First-principles data

Crystal	Symmetry	Case	measured	Theory	Result
ordered PbZr₀.₅Ti₀.₅O₃	P4mm, tetragonal	-	-	r2SCAN	electron effective mass 1.00 electron masses
hexagonal Laves phase YOs₂	-	-	-	r2SCAN	density 14.54 g/cm³; energy above competing phases -212 meV/atom; cohesive energy 7.12 eV/atom; states at Fermi level 1.00 per eV per atom
Rb₂Te	P6₃/mmc, hexagonal	-	-	revPBE+D3(BJ)	electron effective mass 0.24 electron masses
BaInGe₅	Cmc2₁, orthorhombic	-	-	r2SCAN+rVV10	highest plasma frequency 5.20 eV; ratio of the highest to the middle plasma frequency 3.7
UPS	I4/mmm, tetragonal	-	UPS (P4/nmm): band gap 0 eV (metallic, no gap)	r2SCAN+rVV10	calculated band gap 0.00 eV
CsMnCrTe₂	Cccm, orthorhombic	-	-	r2SCAN	volume 31.9 Å³ per atom
cubic antiperovskite MgCNi₃	-	pressurized to 6 GPa	MgCNi3 (Pm-3m) at ambient pressure: a = 3.812 Å (powder)	PBEsol	lattice constant a 3.736 Å; density 6.766 g/cm³; mean distance to the nearest neighbour 2.023 Å; shortest distance from Mg to its first shell of neighbours 2.641 Å; longest distance from Mg to its first shell of neighbours 2.641 Å; change in volume -2.873 %
RbBaBr₃	Pnma, orthorhombic	-	-	r2SCAN+rVV10	magnetic moment 0.00 μB per atom
ZnGeN₂	R3̄m, rhombohedral	biaxial ε∥ = -2.4%, (0001) plane	-	PBEsol	strain normal to the (0001) plane 1.086 %
half-Heusler MgCuBi	F4̄3m, cubic	-	-	PBEsol	density of states within about 0.2 eV of the Fermi level 0.193 states/eV per atom; mean Fermi velocity 7.888 10⁵ m/s; shear modulus (Hill average) 32.71 GPa; Young's modulus (Hill average) 83.96 GPa; elastic constant C11 102.0 GPa; elastic constant C12 45.85 GPa
Sr₂OBr₂	Ibam, orthorhombic	carriers: electrons	-	PBEsol, with HSE06's band energies	electron mobility from full matrix elements, along the best axis 48 cm²/(V s); weighted electron mobility, the mobility times the density-of-states mass to the power 3/2 8 cm²/(V s); momentum relaxation time of electrons 8 fs; acoustic phonons' share of the electrons' resistance, to the nearest 5% 0.0 %; electrons' density-of-states mass on HSE06's bands 0.35 mₑ
Lu₂HBr₂	R3̄m, rhombohedral	-	-	r2SCAN+rVV10	density 7.67 g/cm³; energy above competing phases 130 meV/atom; cohesive energy 4.13 eV/atom; states at Fermi level 0.65 per eV per atom
LiTlCoS₂	Imma, orthorhombic	-	-	r2SCAN	formation energy -0.77 eV per atom
NaBiCl₄	I4₁/a, tetragonal	-	-	r2SCAN+rVV10	formation energy -1.49 eV per atom
Mn₂FeReO₈	P2, monoclinic	-	-	r2SCAN+U	largest atomic moment 3.88 μB; magnetisation 0.28 T; size of the spin polarisation at Fermi level 100 %
NaCl-type BaS	-	-	bulk modulus 55.1 GPa (diamond-anvil powder XRD)	LDA	bulk modulus 51 GPa